Ce3HfO7 (Cmcm) was studied in r2SCAN+U, where its intraband plasma frequency equals 0.25 eV, its root mean square (RMS) electron velocity on the Fermi surface equals 0.15 ×10⁵ m/s, its electrical resistivity times electron MFP equals 141 ×10⁻¹⁶ Ω m², its smallest principal plasma frequency equals 0.15 eV, its highest plasma frequency ω_p in any direction equals 0.30 eV and its figure of merit ρλ along the optimal transport axis equals 105 ×10⁻¹⁶ Ω m². Within DFT (r2SCAN), Rb4Pt3S5 (R3c) is found to have an aa component of the lattice thermal conductivity tensor at room temperature (BTE with r2SCAN force constants) of 0.59 W/m-K, a lattice thermal conductivity along the b axis at room temperature (BTE, r2SCAN) of 0.59 W/m-K, a lattice thermal conductivity κ_L in the c direction at room temperature from the phonon BTE with the r2SCAN functional of 0.27 W/m-K, a phonon mean free path at 50% cumulative lattice thermal conductivity at room temperature (BTE, r2SCAN) of 17.6 nm, an isotopically pure average lattice thermal conductivity at room temperature (r2SCAN, BTE) of 0.48 W/m-K and a relative weight of four-phonon processes in the scattering of heat-conducting phonons at room temperature (r2SCAN Boltzmann transport) of 9.1 %. A neutral O-site vacancy (VO) in Ba2ZnO3 (C2/c) (site 4e at 0 0.41 0.25, O-rich) was studied in DFT (r2SCAN), where its unrelaxed defect formation energy equals 5.03 eV and its ΔM_net equals 0.0 Bohr magnetons. Within DFT (r2SCAN), BaLaMg17 (R3m) is found to have a principal EFG component V_zz at the Ba site of -1.28 ×10²¹ V/m², a Ba quadrupolar asymmetry parameter η_Q of 0.00, a Ba quadrupolar coupling magnitude of 7.31 MHz, a maximum barium nuclear quadrupole resonance (NQR) frequency of 3.65 MHz, a principal EFG component V_zz at the La site of -0.58 ×10²¹ V/m² and a La quadrupolar asymmetry parameter η_Q of 0.00. BaPdZn3 (Pm-3m) was studied in DFT (r2SCAN), where its minimum Pd–Zn interatomic distance equals 2.45 Å and its minimum Ba–Zn interatomic distance equals 3.46 Å. Within r2SCAN+rVV10, C30H16Cl2CuN4O4 (P-1) is found to have an electron effective mass for density of states calculations of 8.5 m₀, a N_c at room temperature of 6.2e+20 cm^-3, a splitting between the lowest CB and the next like-spin CB of 0.00 eV, an energy separation to the opposite-spin conduction band minimum of 0.01 eV, a hole effective mass m_h* of 21 m₀ and an effective hole mass for density of states calculations of 6.4 m₀. Within DFT (r2SCAN), a Pd5B(10-2) slab (P2_1/c) is found to have an electron work function of 4.43 eV. V6Fe5Co (Immm) was studied in DFT (r2SCAN), where its volume equals 12.4 Å^3/atom. Within DFT (r2SCAN), Eu2Pt2O7 (Fd-3m) is found to have a density of states at the Fermi level with spin-orbit coupling of 0.50 per eV per atom. Within DFT (r2SCAN), Hf3Cu4Ge4 (Immm) is found to have a reflectance dip wavelength of 690 nm and a minimum reflectance of the dip of 46 %. Within hybrid DFT (HSE06), Na2HgSiS3Se (Cm) is found to have a formation energy of -0.84 eV per atom. Zn3P2 (101)/PrNbO4 (22-1) was studied in r2SCAN+rVV10, where its separation work equals 0.964 J/m^2, its closest atomic contact across the interface equals 1.94 Å and its dipole-induced potential shift at the interface equals 0.377 eV. C28H14F10N4 (P-1) was studied in r2SCAN+rVV10 shifted to the HSE06 gap, where its computed excess of the optical onset over the energy gap equals 0.16 eV, its direct-transition absorption onset at α = 10 × 10⁴ cm⁻¹ equals 3.25 eV, its 589 nm absorption coefficient due to k-conserving transitions equals 0.00 per μm and its theoretical maximum power conversion efficiency of a 0.5 μm thick solar cell from direct absorption equals 3.0 %. Cu4O3 (I4_1/amd) was studied in DFT (r2SCAN), where its maximum phonon frequency equals 668 cm-1, its average phonon frequency ⟨ω⟩ equals 311 cm-1, its Debye temperature θ_D from the average phonon frequency equals 596 K, its maximum phonon gap width Δω_max equals 0 cm-1, its zero-point energy (ZPE) equals 57.8 meV per atom and its heat capacity per unit mass at constant volume and 298 K equals 0.462 J/(g K). Within SOGGA, NbPt3 (Pmmn) is found to have a D(E) averaged from about 0.2 eV below to about 0.2 eV above E_F of 0.597 states/eV per atom. Within PBEsol + spin-orbit coupling, TiPt5Ga (P4/mmm) is found to have a ρ(300 K) of 16.0 μΩ·cm. Within DFT (r2SCAN), MgHfZn17 (R3m) is found to have an intraband plasma frequency of 3.90 eV, a root mean square (RMS) electron velocity on the Fermi surface of 6.56 ×10⁵ m/s, an electrical resistivity times electron MFP of 22.7 ×10⁻¹⁶ Ω m², a smallest principal plasma frequency of 3.85 eV, a highest plasma frequency ω_p in any direction of 3.99 eV and a figure of merit ρλ along the optimal transport axis of 22.5 ×10⁻¹⁶ Ω m². V3Ta4 (R-3) (on the lattice of V3Mo4) was studied in DFT-PBEsol, where its D(E) averaged from about 0.4 eV below to about 0.4 eV above E_F equals 1.368 states/eV per atom. Within hybrid DFT (HSE06), Rb3Sr2PuO6 (C2/m) is found to have a computed band gap E_g of 3.10 eV. Sr4Hf3O10 (Cmce) was studied in DFT (r2SCAN), where its electron effective mass m_e* along the a direction equals 0.58 m₀, its m_e* along c equals 0.88 m₀ and its electron effective mass along b equals 1.7 m₀. Within DFT (r2SCAN), a self-trapped electron in Ge3SiO8 (P3221) (remark: no self-trapped carrier was found) is found to have an energy gain of the trapped state over the delocalized state of 0.00 eV. O vacancy in Mg6TiO8 (Fm-3m) (site 24e at 0.23 0 0, in the growth that favours it most) was studied in r2SCAN with HSE06 band edges (remark: further charges may be stable), where its formation energy in the +2 charge state with the Fermi level at the valence band maximum equals -4.73 eV, its formation energy in the +1 charge state with the Fermi level at the valence band maximum equals -1.72 eV and its formation energy in the 0 charge state with the Fermi level at the valence band maximum equals 2.31 eV. Within r2SCAN + spin-orbit coupling, n-type conduction in Ag2SnTeSe2 (Cmc2_1) (remark: The undoped crystal's own electrons and holes change the coefficient by 10 μV/K or more up to 10¹⁸ per cm³ at 600 K and up to 10¹⁹ at 900 K, and the second set's often at heavier doping and lower temperature too. Those values hang on the gap, and on giving electrons and holes the same relaxation time. r2SCAN usually makes a gap too narrow. HSE06 gives these bands a gap of 0.63 eV) is found to have a max. power factor/τ (Seebeck magnitude ≥ 100 μV/K, T = 600 K) of 2.3 ×10¹⁰ W/(m K² s) and a max. power factor/τ (Seebeck magnitude ≥ 100 μV/K, T = 900 K) of 5.3 ×10¹⁰ W/(m K² s). Li on a GaAs (110) substrate was studied in r2SCAN with HSE06 band edges (remark: this method failed a lab check: a barrier's change between two contacts on one III–V crystal; this method failed a lab check: a barrier's change between two nitrides or other such compounds on Si or Ge), where its n-type Schottky barrier height equals 0.50 eV and its p-type Schottky barrier height equals 0.73 eV. Within r2SCAN+rVV10, a Bi2SeS2(101) slab (Immm) (Bi termination above S) is found to have a direction-averaged surface stress (tensile positive) of 0.1 N/m. chalcopyrite ZnSnP2 (I-42d) was studied in DFT (r2SCAN), where its phonon-induced slope of E_g(T) at room temperature without thermal expansion equals -0.29 meV/K, its band gap ZPR at fixed lattice parameters equals -50 meV and its phonon-induced band gap shift at room temperature (fixed lattice, including zero-point motion) equals -110 meV. Within DFT (r2SCAN), strontium hexaaluminate (SrAl12O19) is found to have an elastic bulk modulus of 215 GPa. The 119Sn Mössbauer parameters of LaAlSn2 (P4/mmm) was studied in DFT (r2SCAN), where its Sn isomer shift δ (vs. CaSnO3 or SnO2) equals 2.36 mm/s, its Sn Mössbauer ΔE_Q equals -1.46 mm/s, its principal EFG component V_zz at the Sn site equals 16.7 ×10²¹ V/m² and its Sn quadrupolar asymmetry parameter η_Q equals 0.57. Within r2SCAN+U+rVV10, MnCl2·H2O (Pnma) is found to have an E(VB) − E(VB−1) in the spin channel of the valence-band maximum of 0.03 eV. Within DFT (r2SCAN), Zr5Ir3 (P6_3/mcm) is found to have a formation energy of -0.81 eV per atom. Within r2SCAN+D4, ordered Mg0.1Cd0.1Zn0.8Te (P1) is found to have a computed largest E_g near the Fermi energy of 1.677 eV and a computed gap between the highest occupied and lowest unoccupied levels of 1.677 eV. Sr4Ti3O10 (I4/mmm) (-0.5% biaxial strain in the (001) plane) was studied in DFT-PBEsol, where its lowest Γ-point phonon frequency excluding acoustic modes (imaginary reported as negative) equals 69.27 cm-1, its orientationally averaged electronic relative permittivity ε_r,∞ equals 5.662, its long-wavelength refractive index n_∞ averaged over polarisation directions equals 2.380 and its optical anisotropy Δn (n_e − n_o) equals -0.056. Experimentally, unstrained Sr4Ti3O10 (I4/mmm) has an electronic permittivity of 4.7 (powder, infrared reflectivity fit).